First-principles data

Sr5MnS6 in C2/m
functional: r2SCAN+rVV10
largest spin moment within a sphere: 4.56 μB

CdCl2-type CoCl2 in R-3m, at 300 K
functional: r2SCAN+U+rVV10
cubic forces at classical thermal displacements percent of harmonic: 20
four phonon percent of heat carrying phonons scattering: 7
tunnelling percent of conductivity: 2

Mn3Fe2Ge3 in P63/mcm
functional: r2SCAN + spin-orbit coupling
spin magnetisation: 1.55 T

ordered Hf0.875Ti0.125O2 in P1
functional: HSE06
theoretical band gap: 4.75 eV

ScHfBi in I4/mmm
functional: r²SCAN
shear modulus: 37.0 GPa
Young's modulus: 97.0 GPa
Poisson ratio: 0.31
density: 10 g/cm³
hydrostatic bulk modulus: 84.3 GPa
universal anisotropy index: 0.62

CH2ClI in Pna21
functional: r2SCAN+rVV10 shifted to the HSE06 gap
onset of direct absorption at 1 per μm: 4.82 eV
theoretical onset above band gap: 0.12 eV
onset of direct absorption at 10 per μm: 4.95 eV
direct absorption at 589 nm: 0.00 per μm
efficiency of an ideal solar cell 0.5 μm thick by direct absorption: 0.0 %

Co2Ni9Ir in P4/mmm
functional: r²SCAN
formation energy: 0.02 eV/atom

cadmium tetraphosphide in P21/c, T = 300 K
functional: r²SCAN
median free path (heat carriers): 2.9 nm
median speed (heat carriers): 1.7 km/s
median lifetime (heat carriers): 2.0 ps

Ba2LuPO6 in Fm-3m
functional: MACE-MPA-0+D3(BJ) (machine-learned potential)
lowest optical phonon at the zone centre (negative if imaginary): 134.8 cm⁻¹

Na2NiFeF7 weberite
functional: r2SCAN+U
energy above hull: 2 meV/atom
density: 3.54 g/cm³

2H-molybdenum(IV) selenide
functional: r2SCAN + spin-orbit coupling
remark: The undoped crystal's own electrons and holes change the coefficient by 10 μV/K or more up to 10¹⁸ per cm³ at 900 K, and the second set's often at heavier doping and lower temperature too. Those values hang on the gap, and on giving electrons and holes the same relaxation time. r2SCAN usually makes a gap too narrow. HSE06 gives these bands a gap of 1.46 eV
undoped conductivity over relaxation time (600 K): 0.00033 ×10¹⁸ per Ω m s
undoped conductivity over relaxation time (900 K): 0.019 ×10¹⁸ per Ω m s

CsLuGeS3 in P21/m
functional: r2SCAN+rVV10
electron mass (along b): 0.18 m_e
electron mass (along [10−1]): 6.8 m_e
electron mass (at 13° from [101]): 16 m_e

La3Rh6Sb2 in Im-3m
functional: r²SCAN
field gradient Vzz (La): 17.6 ×10²¹ V/m²
field gradient's asymmetry (La): 0.00
quadrupole coupling size (La): 87.6 MHz
highest NQR line (La): 18.8 MHz
field gradient Vzz (Rh): -5.18 ×10²¹ V/m²
field gradient's asymmetry (Rh): 0.36

Pd7Cu in Fm-3m
functional: HSE06
theoretical band gap: 0.00 eV

In4PTe3 in Pm-3m
functional: GGA-PBEsol
theoretical band gap: 0.00 eV

zirconium diphosphate in Pnnm, n-type conduction
functional: HSE06 + spin-orbit coupling
highest power factor over relaxation time (300 K): 6.1 ×10¹⁰ W/(m K² s)
highest power factor over relaxation time (600 K): 18 ×10¹⁰ W/(m K² s)
highest power factor over relaxation time (900 K): 28 ×10¹⁰ W/(m K² s)

Ca2RuSbO7 in Fd-3m, random solid solution
functional: r²SCAN
mean sizes of spin moments in atomic spheres (Ru): 1.45 μB
mean sizes of spin moments in atomic spheres (O): 0.06 μB

BaAlGaB2O7 in R3, +1.2% uniaxial strain along [11-20]
functional: r²SCAN
remark: without LO-TO splitting
highest zone-center phonon frequency: 1304 cm-1

chalcopyrite magnesium silicon arsenide
functional: AMSET (on HSE06's bands)
mobility of electrons in the photodiode: 404.5 cm²/(V s)
mobility of holes in the photodiode: 345.6 cm²/(V s)

Cu3Mn3O8 in R-3m
functional: r2SCAN+U
density: 5.59 g/cm³

L12 Fe3Ga in Pm-3m
functional: GGA-PBEsol
elastic constant C44: 137.3 GPa
largest spin moment on one atom: 2.344 μB
Poisson's ratio (Hill average): 0.339
measured: Fe3Ga (Fm-3m): ordered moment = 1.7 μB (for Fe)

NiAs-type chromium(II) telluride in P63/mmc
functional: r²SCAN
field gradient Vzz (Cr): -0.16 ×10²¹ V/m²
field gradient's asymmetry (Cr): 0.12
quadrupole coupling size (Cr): 0.563 MHz
highest NQR line (Cr): 0.282 MHz
field gradient Vzz (Te): -3.12 ×10²¹ V/m²
field gradient's asymmetry (Te): 0.00

Am4CmN5 in I4/m
functional: HSE06
theoretical gap of one spin: 1.94 eV

Hg3In2Se6 in C2, gap: HSE06, wavelength: 589, thickness: 500
functional: r2SCAN with independent particles and HSE06's gap
spread of the onset of absorption between polarisations: 0.10 eV
absorption coefficient at 589 nm: 8.46 per μm
limiting solar efficiency of a film 500 nm thick: 29.5 %
electronic permittivity by independent particles: 8.10